When CeNiSn (Pnma) is measured, the volume is 21.77 Å³/atom (diffraction).
Task: estimate the r²SCAN result for CeNiSn (space group F-43m, cubic).
Answer: cell volume per atom 22.3 Å³/atom

Task: estimate the r²SCAN result for CaCs₂S₄Sn (space group I-42m, tetragonal).
Answer: cell volume per atom 31.9 Å³/atom

Q: What does r²SCAN give for ScNb2B4C (space group R-3m)?
A: The cell volume per atom is 10.0 Å³/atom.

Task: estimate the HSE result for stannite-type CuGaSe₄Zn₂.
Answer: cell volume per atom 22.7 Å³/atom

Experimentally, ZnSe (P63mc) has a volume of 22.39 Å³/atom (diffraction).
Task: estimate the GGA-PBE result for wurtzite zinc selenide.
Answer: cell volume per atom 23.6 Å³/atom

As measured, ZnGeN2 (Pna21) has a volume of 11.40 Å³/atom (diffraction).
Task: estimate the RPBE result for ZnGeN2 (space group R-3m).
Answer: cell volume per atom 10.2 Å³/atom

Q: What does r2SCAN+rVV10 give for BC₂K₃N₂ (space group I4/mmm, tetragonal)?
A: The cell volume per atom is 17.9 Å³/atom.

Task: estimate the r2SCAN+rVV10 result for Ba₂Cu₃KP₃ (space group P-6m2, hexagonal).
Answer: cell volume per atom 22.8 Å³/atom

Q: What does r2SCAN+rVV10 give for SnI3Cl3 (space group P-1)?
A: The cell volume per atom is 36.9 Å³/atom.

Task: estimate the r²SCAN result for CuLi₂P₂ (space group P4/mbm, tetragonal).
Answer: cell volume per atom 14.4 Å³/atom

Task: estimate the LDA result for Ag₂AuSb (space group P3m1, trigonal).
Answer: cell volume per atom 18.7 Å³/atom

Task: estimate the GGA-PBEsol result for HgInMgY (space group F-43m, cubic).
Answer: cell volume per atom 23.0 Å³/atom